Simulation summary

Calculations on electrons in Ba2ZnGe2OS6 (space group P-421m) with r2SCAN + SOC yield a Seebeck coefficient at 900 K (doping 1e+18 per cm³) of -501 μV/K, a Seebeck coefficient at 900 K (doping 1e+19 per cm³) of -307 μV/K and a Seebeck coefficient at 900 K (doping 1e+20 per cm³) of -148 μV/K.
Calculations on Sn on Cd's site in Ag2CdSnS4 (space group I-42m) with HSE06 (remark: further charges may be stable) yield a transition level above valence band (+2/0) of 0.68 eV and a transition level below conduction band (+2/0) of 0.63 eV.
Calculations on the 155Gd Mössbauer spectrum of Ruddlesden–Popper gadolinium titanium oxysulfide with r2SCAN yield an isomer shift against a source in SmPd3 (Gd) of 0.58 mm/s, a quadrupole coupling (Gd) of 2.45 mm/s, a field gradient Vzz (Gd) of 5.57 ×10²¹ V/m² and a field gradient's asymmetry (Gd) of 0.00.
Calculations on lithium metagermanate (Li2GeO3) (space group #36) with vdW-DF-cx yield a lattice constant a of 9.667 Å, a lattice constant b of 5.494 Å and a lattice constant c of 4.874 Å. In experiments on it, a = 9.634, b = 5.481, c = 4.843 Å (diffraction, on the paper's own axes).
With r2SCAN+rVV10, we obtain for amorphous Se0.53Sb0.47 (remark: a learned potential made the glass; its conductivities tend to be high) a Cahill-Pohl minimum thermal conductivity at 300 K of 0.27 W/(m K), a Cahill-Pohl minimum thermal conductivity at high temperature of 0.28 W/(m K), a longitudinal speed of sound of 2.34 km/s and a transverse speed of sound of 1.27 km/s.
With r2SCAN, we obtain for CoAu3 (space group #166) a volume of 16.3 Å³/atom.
With r2SCAN+rVV10 with HSE06 band edges, we obtain for a substitutional F impurity at the S site (F_S) in WMoS4 (space group #38) (Wyckoff 4d, x = 0, y = 0.12, z = 0.33) a zero phonon line (electron capture at charge +1) of 0.79 eV, a relaxation energy (electron capture at charge +1) of 0.28 eV, a mean phonon energy (electron capture at charge +1) of 18 meV, a lower bound on the Huang Rhys factor (electron capture at charge +1) of 15.1, a classical barrier to nonradiative capture (electron capture at charge +1) of 0.23 eV and an emission peak if radiative (electron capture at charge +1) of 0.51 eV.
With r2SCAN+rVV10 with HSE06 band edges, we obtain for InSe(0001) (R3m) grown on RuSi(100) (P2_13) a valence offset (film less substrate) of -0.79 eV and a conduction offset (film less substrate) of -0.37 eV.
With rMS-RPBEl, we obtain for ZrAl2Mn3 (space group #123) a calculated band gap of 0.00 eV.
Calculations on ZrZnSnAl (space group #47) with LDA yield a bulk modulus of 108 GPa.
With HSE06, we obtain for LaFe2C2 (space group #70) a density of states within about 0.2 eV of the Fermi level of 0.356 states/eV per atom.
Calculations on Sr3Zn3Bi2AsH3 (space group R3) with HSE06 yield a density of 6.174 g/cm³, a mean distance to the nearest neighbour of 2.161 Å, a lattice constant a of 7.675 Å, a lattice constant c of 15.10 Å, a mean distance from Bi to its 3 nearest neighbours of 2.747 Å and a mean distance from As to its 3 nearest neighbours of 2.481 Å.
With r2SCAN+rVV10, we obtain for Li2MgAs2 (space group #166) a formation energy of -0.66 eV/atom.
With r2SCAN, we obtain for the (100) surface of Mg4P6ON12 (space group #217) (top layer half a layer of P, then Mg2N4, from the bulk band edges) a surface electron affinity of 2.13 eV.
With r2SCAN, we obtain for La3Al3Si (space group #44) a volume of 27.1 Å³/atom.
Calculations on amorphous Si0.42B0.21Al0.2P0.17O1.88 with r2SCAN+rVV10 (remark: a learned potential made the glass) yield a density of 2.236 g/cm³, a Young's modulus of 55.026 GPa, a mean coordination of the cations of 3.860, a mean bond length of 1.595 Å and a formation energy of -2.796 eV/atom.
With SOGGA, we obtain for rock-salt scandium nitride (uniaxial strain ∥ [111]: +1.5%) a lowest optical phonon at the zone centre (negative if imaginary) of 300.5 cm⁻¹.
With r2SCAN, we obtain for Sc5Sn3 (space group #140) a nearest neighbours (Sc–Sc) of 2.92 Å, a nearest neighbours (Sn–Sn) of 2.92 Å and a nearest neighbours (Sc–Sn) of 2.96 Å.
Calculations on the (001) surface of dibarium silicide (Ba2Si) (space group #62) with r2SCAN yield an adsorption energy of whole NH3 in r2SCAN of -0.55 eV.
Calculations on Ca4PtAg3 (space group #6) with r2SCAN (remark: metallic, and in good metals electrons carry most of the heat) yield a bulk over shear modulus of 2.23, a longitudinal sound speed of 3.61 km/s, a transverse sound speed of 1.91 km/s, a mean sound speed of 2.14 km/s, a Debye temperature of 216 K and a minimum lattice thermal conductivity of 0.48 W/(m K).
With r2SCAN+rVV10 with HSE06 band edges, we obtain for 1L-SrFI/1L-PdSe2 an electron barrier from the lower sheet into the upper of 1.89 eV.
Calculations on In3CrNi2O6 (space group C2/m) with PET-OMat-S (machine-learned potential) yield a bulk modulus of 115 GPa.
With r2SCAN, we obtain for Cs6Sr2Si2S8IBr (space group P21) a volume of 34.9 Å³/atom.
Calculations on Fr2CaAt4 (space group #139) with r2SCAN+rVV10 yield an energy above hull of 33 meV/atom, a density of 5.75 g/cm³ and a formation energy with spin-orbit coupling of -1.423 eV/atom.